Compound  Space group  Theory  Result  measured
intermetallic Ca₂Ag₃Au  Cm  r²SCAN  density of states at the Fermi level with spin-orbit coupling 0.34 per eV per atom  -
zeta-Ta4C3  R-3m  SevenNet-l3i5 (machine-learned potential)  elastic stiffness coefficient c44 118.5 GPa; Voigt-Reuss-Hill Poisson ratio ν_VRH 0.317; longitudinal wave speed cL in a polycrystal 5.458 km/s; vt (polycrystal) 2.828 km/s; Debye temperature from elastic constants 406.8 K  -
C6H12MnN8O4  P-1  r²SCAN+rVV10  cell volume per atom 9.5 Å³ per atom  volume = 10.08 Å³/atom (293 K, diffraction)
MgSnSb2  I-42d  r²SCAN+rVV10  calculated min. direct gap 0.80 eV  -
titanium silicide Ti₅Si  Cmmm  r²SCAN  shear modulus G 59.3 GPa; modulus of elasticity 153 GPa; ν 0.29; crystal density 4.56 g/cm3; bulk modulus B 121 GPa; A^U 0.82  -
Ba3Al10GeO20  C2/m  r²SCAN  optical dielectric constant 3.01; ionic contribution to the dielectric constant 6.83; real part of the refractive index 1.74; optical anisotropy Δn 0.029; R (below Eg) 0.072; electronic polarisability 40.0 Å³ per formula unit  -
intermetallic Mg₃Au₂Zn  P4/mmm  r²SCAN  number of 5d electrons per gold atom in filled states 9.8; normalized first moment of the occupied Au 5d projected density of states about EF -5.17 eV; number of 3d electrons per zinc atom in filled states 10; normalized first moment of the occupied Zn 3d projected density of states about EF -7.72 eV  -
intermetallic FeNiRh  I4mm  r²SCAN  CIE L* 82; redness (a*) 2; b* value -1; CIE 1976 a,b chroma 2  -